Computed values

DFT (r2SCAN) gives TiVGaC (P-3m1) an enthalpy of formation of -0.71 eV/atom.
DFT (r2SCAN) gives Ni5PtFeMn (#123) (remark: doubtful: it includes the strain energy of another functional's geometry) an enthalpy of formation of -0.22 eV/atom.
DFT (r2SCAN) predicts that Nb5Ti2ScS12 (#150) has an enthalpy of formation of -1.49 eV/atom.
PET-MAD-S 1.6+D3(BJ) (machine-learned potential) gives ordered CdS0.25Se0.25Te0.5 (#82) an enthalpy of formation of -0.66 eV/atom.
DFT (r2SCAN) predicts that FeNb3B7 (#63) has an enthalpy of formation of -0.65 eV/atom.
r2SCAN+U+rVV10 predicts that WF5 (#15) has an enthalpy of formation of -2.68 eV/atom. Experimentally, WF5 (C2/m) has a formation enthalpy of -1457 kJ/mol (alkaline hydrolysis calorimetry).
DFT (r2SCAN) gives Ir4OsRu2Re (#38) an enthalpy of formation of -0.11 eV/atom.
DFT (r2SCAN) predicts that VTa2 (#63) has an enthalpy of formation of -0.02 eV/atom.
DFT (r2SCAN) predicts that IrSr3O6 (#1) has an enthalpy of formation of -2.31 eV/atom.
DFT (r2SCAN) predicts that CdBaPH (#166) has an enthalpy of formation of -0.76 eV/atom.
DFT (PBEsol) predicts that SnZnTm (#194) has an enthalpy of formation of -0.55 eV/atom.
DFT (r2SCAN) gives InB4NP4 (#160) an enthalpy of formation of -0.37 eV/atom.
DFT (r2SCAN) gives RuPS (P21/c) an enthalpy of formation of -0.69 eV/atom.
DFT (r2SCAN) gives ZrPtCuZn (F-43m) an enthalpy of formation of -0.59 eV/atom.
DFT (r2SCAN) predicts that YCr6Si6 (Amm2) has an enthalpy of formation of -0.25 eV/atom.
LAK predicts that Tl2LaAcSeS3 (#6) (remark: doubtful: it includes the strain energy of another functional's geometry) has an enthalpy of formation of -1.80 eV/atom.